First-principles data

At the r2SCAN+SOC level, positive charge carriers (holes) in orthorhombic Ti$_{3}$O$_{3}$N$_{2}$ (Cmcm, #63) shows a 900 K Seebeck coefficient when doped to 1e+18 carriers per cubic centimeter of 661 uV/K, a 900 K Seebeck coefficient when doped to 1e+19 carriers per cubic centimeter of 464 uV/K, a 900 K Seebeck coefficient when doped to 1e+20 carriers per cubic centimeter of 275 uV/K and a 900 K Seebeck coefficient when doped to 1e+21 carriers per cubic centimeter of 139 uV/K.
According to r2SCAN+rVV10 with HSE06 band edges, nitrogen-site carbon (C$_{\mathrm{N}}$) in tetragonal SrCa$_{2}$BiN (P4/mmm, #123) has a number of unpaired electrons per defect of charge 0 of 1 and a number of unpaired electrons per defect of charge -1 of 0.00.
According to r2SCAN+rVV10, C3H8CaNO7P (P21) has a hull distance of 98 meV per atom, a cohesive energy of 4.73 eV per atom and a ρ of 2.12 g/cm^3.
According to DFT-r2SCAN, the triclinic Y$_{2}$As$_{4}$O$_{9}$(010) surface (P-1, #2) (YO-terminated, with AsO beneath) has a surface energy of 0.7 J m⁻².
At the DFT-r2SCAN level, orthorhombic CrBON (Pmc2$_{1}$, #26) shows an average Bader charge of Cr of 1.09 e, an average Bader charge of B of 2.33 e, an average Bader charge of O of -1.51 e and an average Bader charge of N of -1.90 e.
According to DFT-HSE06, orthorhombic CaEu$_{4}$F$_{10}$ (Immm, #71) has a theoretical E$_{gap}$ of 2.5 eV.
According to DFT-r2SCAN, Sr3Cu4Ga4 (I-43m) has an imaginary part of the interband dielectric function at 3 eV of 6.9 and an imaginary part of the interband dielectric function at 5 eV of 6.4.
According to DFT-r2SCAN, tetragonal ScZrCo$_{2}$ (P4/mmm, #123) has a magnetic polarization J of 0.22 T and a DOS spin polarization at E$_{F}$ of 53 %.
According to DFT-HSE06, rhombohedral Na$_{3}$Tl$_{3}$CoF$_{8}$ (R-3m, #166) has a magnitude of the largest Co magnetic moment within atomic spheres of 2.66 μ_B.
At the DFT-r2SCAN level, tetragonal Sr$_{2}$ZrTiO$_{6}$ (P4mm, #99) shows a theoretical E$_{g}$^dir of 2.73 eV.
According to DFT-r2SCAN, monoclinic Zn$_{4}$O(PO$_{4}$)$_{2}$ (P2$_{1}$, #4) has an average Bader charge of Zn of 1.41 e, an average Bader charge of P of 3.88 e and an average Bader charge of O of -1.49 e.
According to DFT-r2SCAN, tetragonal Cs$_{4}$KAg$_{3}$F$_{12}$ (I4/mmm, #139) has a shortest Ag–F bond length of 2.03 angstrom, a shortest K–F bond length of 2.41 angstrom and a shortest Cs–F bond length of 3.19 angstrom.
According to PET-OMat-S (machine-learned potential), Sc3Pb (Pm-3m) has a frequency of the lowest Γ-point optical mode (negative values denote imaginary frequencies) of 121.2 cm⁻¹.
At the derived from HSE06 and from r2SCAN's bands fitted to HSE06's (with spin-orbit coupling) level, orthorhombic GaO (gallium monoxide) (Pbca, #61) (temperature: 300, bands: hse06, carriers: electrons, doping: 19) shows a theoretical E$_{gap}$ with SO coupling of 3.11 eV.
According to DFT-PBEsol, cubic BaCuSi (P2$_{1}$3, #198) has a magnetic moment of 0.0 Bohr magnetons per atom.
At the DFT-r2SCAN level, monoclinic Cu$_{2}$Ge$_{2}$As$_{3}$P (C2, #5) shows a C$_{11}$ of 103 GPa, a C$_{12}$ of 71.4 GPa, a C$_{13}$ of 63.8 GPa, a C$_{22}$ of 101 GPa, a C$_{23}$ of 73.5 GPa and a C$_{33}$ of 96.2 GPa.
At the r2SCAN+rVV10 level, orthorhombic SrSn(010)/cubic YZn(110) shows a work per unit area to separate the interface into two free surfaces of 1.30 J m⁻², a minimum interfacial distance of 3.08 angstrom and a contact potential difference V$_{CPD}$ of -1.72 eV.
At the DFT-r2SCAN level, Y6SbP2Se3 (C2/m) shows a g(E$_{F}$) of 0.31 per eV per atom.
At the DFT-r2SCAN level, the trigonal In$_{2}$Ga$_{2}$N$_{3}$As(11-20) surface (P3m1, #156) (film 3.5 angstroms in thickness) shows a mean nearest-neighbour distance of 1.957 angstrom, a geometric slab thickness excluding atomic radii of 3.149 angstrom and a shortest interatomic distance d$_{min}$ of 1.830 angstrom.
According to DFT-r2SCAN, monoclinic Ti$_{6}$CN$_{5}$ (C2/m, #12) has a C$_{44}$ of 215 GPa, a C$_{55}$ of 212 GPa, a C$_{66}$ of 201 GPa, a C$_{15}$ of -12.3 GPa, a C$_{25}$ of 15.9 GPa and a C$_{35}$ of 4.4 GPa.
At the DFT-r2SCAN level, triclinic CaHf$_{7}$O$_{15}$ (P-1, #2) shows a hull distance of 64 meV per atom, a cohesive energy of 7.59 eV per atom, a ρ of 9.36 g/cm^3 and a SOC-corrected formation energy of -3.701 eV per atom.
At the DFT-r2SCAN level, rhombohedral Sr$_{4}$MgZn$_{2}$ (R-3m, #166) shows a hull distance of 83 meV per atom, a cohesive energy of 1.75 eV per atom and a ρ of 3.37 g/cm^3.
According to r2SCAN+U+rVV10, monoclinic Tl$_{5}$MnBr$_{8}$ (C2, #5) has a V$_{zz}$ at the Mn nucleus of -3.95 ×10²¹ V/m², a Mn-site field-gradient asymmetry parameter of 0.55, a magnitude of C$_{Q}$(Mn) of 31.5 MHz and a maximum manganese nuclear quadrupole resonance (NQR) frequency of 8.98 MHz.
According to r2SCAN+rVV10 shifted to the HSE06 gap, tetragonal Rb$_{2}$SnTe$_{5}$ (I4/mcm, #140) has an ordinary refractive index at 589 nm of 2.60 and a refractive index along the c axis at 589 nm of 3.24.
At the DFT-r2SCAN level, trigonal SrCa(SO$_{4}$)$_{2}$ (P-3m1, #164) shows a hull distance of 48 meV per atom, a cohesive energy of 5.07 eV per atom and a ρ of 2.99 g/cm^3.
At the r2SCAN+rVV10 level, monoclinic CrBi$_{3}$As (C2/m, #12) shows a ρ of 8.96 g/cm^3, an energy relative to competing phases of 74 meV per atom, a cohesive energy of 2.98 eV per atom and a DOS at E$_{F}$ of 0.19 per eV per atom.
According to r2SCAN with HSE06 band edges, H vacancy in MgMoO4·H2O (P-1) (site 2i at 0.42 0.91 0.81) has a no-phonon line energy for electron trapping by the defect in charge state 0 of 3.41 eV, a reorganization energy for electron capture by the q = 0 defect of 2.14 eV, an average phonon energy for electron capture in charge state 0 of 69 meV, a classical electron capture barrier for charge state 0 of 0.19 eV, a peak photon energy emitted if electron capture by the 0 charge state is radiative of 1.28 eV and a photoluminescence linewidth at 300 K for recombination of a conduction-band electron with the defect in charge state 0 of 0.97 eV.
Experimentally, UNi2Al3 (P6/mmm) has a band gap of 0 eV (a metal, no gap). According to DFT-r2SCAN, hexagonal UNi$_{2}$Al$_{3}$ (P6/mmm, #191) has a theoretical E$_{gap}$ with SO coupling of 0.00 eV.
According to DFT-r2SCAN, tetragonal Ag$_{9}$Zn$_{2}$Ga (P4/mmm, #123) has an unscreened intraband plasma energy of 7.81 eV, a lowest of the three principal unscreened plasma energies of 7.56 eV, a plasmonic FOM (−Re ε/Im ε) at 633 nm of 2.7, a solar-weighted absorptance of an optically thick sample of 14 %, a light transmittance τ$_{v}$ of a 10 nm layer of 39 % and a bandwidth of hyperbolic dispersion of 0.00 eV.
Experimentally, PdF2 (P42/mnm) has a density of 5.76 g/cm³ (tetragonal, 298 K). Experimentally, PdF2 (phase not stated) has a cohesive energy of 3.46 eV per atom (heats of formation). According to DFT-r2SCAN, rutile-type palladium(II) fluoride (P4$_{2}$/mnm, #136) has a hull distance of 0.0 meV per atom, a cohesive energy of 3.36 eV per atom and a ρ of 5.69 g/cm^3.
At the DFT-r2SCAN level, Co4SnSi7 (P-43m) shows an aggregate compressional wave velocity V$_{P}$ of 6.943 km s⁻¹, a polycrystalline transverse sound velocity of 3.496 km s⁻¹ and a θ$_{D}$ from the mean sound velocity of 492.0 K.
At the DFT-r2SCAN level, orthorhombic Cu$_{2}$CoS$_{3}$ (Pmmn, #59) (+1% strain applied along the [001] axis) shows a longest Cu bond length in the first coordination shell of 2.298 angstrom.